MACE-MPA-0 (machine-learned potential) run on LaPdCo4 [Cmmm, No. 65] finished: V/N = 16 Å^3/atom
MACE-MPA-0 (machine-learned potential) run on CaYPd6Au4 [Immm, No. 71] finished: V/N = 19 Å^3/atom
HSE run on Hf3TaC4 [Cmmm, No. 65] finished: V/N = 12 Å^3/atom
PET-OMat-S (machine-learned potential) run on Sc2HfN2 [Immm, No. 71] finished: V/N = 14 Å^3/atom
r²SCAN run on Ni2Sb3Te [Pm, No. 6] finished: V/N = 22 Å^3/atom
HSE run on CaFeO2 [P-421m] finished: V/N = 13 Å^3/atom; vs experiment: CaFeO2 (P4/mmm): volume = 12.69 Å³/atom (diffraction)
r²SCAN run on NaPbBrF2 [P4mm] finished: V/N = 23 Å^3/atom
r²SCAN run on MgMn2Pd3 [P2/m] finished: V/N = 15 Å^3/atom
r2SCAN-L run on Ti4CN3 [I4/mmm] finished: V/N = 10 Å^3/atom
r2SCAN+U run on Cs3NpCl6 [C2/m, No. 12] finished: V/N = 41 Å^3/atom
rVV10 run on 1T-SnS2, ε_biax = -1.6% in the (10-10) plane finished: V/N = 23 Å^3/atom
SevenNet-0 (machine-learned potential) run on Rh4Co [I4/m, No. 87] finished: V/N = 14 Å^3/atom
r2SCANh run on Ca8PtGe15O40 [Cm, No. 8] finished: V/N = 11 Å^3/atom
r²SCAN run on In4Al3P2As5 [R3m, No. 160] finished: V/N = 25 Å^3/atom
r²SCAN run on La4In5 [P63/mcm, No. 193] finished: V/N = 31 Å^3/atom
r2SCAN+U run on VO2 [C2/m, No. 12] finished: V/N = 11 Å^3/atom; vs experiment: VO2 (P21/c): volume = 9.79 Å³/atom (diffraction)
r2SCAN+rVV10 run on RbLiCeBr6 [P-31c, No. 163] finished: V/N = 36 Å^3/atom
SevenNet-0 (machine-learned potential) run on Ti5MoCN5 [P3m1] finished: V/N = 10 Å^3/atom
r2SCAN+U run on K2SrNiF6 [Pmmn, No. 59] finished: V/N = 16 Å^3/atom
GGA-PBEsol run on PtAuPb2 [P-3m1, No. 164] finished: V/N = 23 Å^3/atom
r²SCAN run on AlTa3C4 [C2/m] finished: V/N = 11 Å^3/atom
r²SCAN run on Pd3Te8 [R-3, No. 148], +1.6% axial strain in the [0001] direction finished: V/N = 26 Å^3/atom
r2SCAN+rVV10 run on CsAg2Cd4 [I4/mcm, No. 140] finished: V/N = 25 Å^3/atom
r2SCAN+rVV10 run on PtAu4 [Immm, No. 71] finished: V/N = 17 Å^3/atom
PET-OMAD-S (machine-learned potential) run on AgGaCl3Br [P1, No. 1], +2% axial strain in the [100] direction finished: V/N = 30 Å^3/atom
r2SCAN+rVV10 run on Fe2PdS4 [R-3m, No. 166] finished: V/N = 16 Å^3/atom
GGA-PBEsol run on V3W [Fm-3m, No. 225] finished: V/N = 14 Å^3/atom
r2SCAN+U+rVV10 run on K2InVBr6 [P-1, No. 2] finished: V/N = 32 Å^3/atom
r²SCAN run on KZn4P3 [R-3m, No. 166] finished: V/N = 20 Å^3/atom; vs experiment: volume = 20.19 Å³/atom (200 K, diffraction)
r²SCAN run on Mg8CoAg2 [Immm] finished: V/N = 19 Å^3/atom
GGA-PBEsol run on IrCo5 [C2/m] finished: V/N = 11 Å^3/atom
r²SCAN run on AgSnCrSe3 [Cmcm, No. 63] finished: V/N = 24 Å^3/atom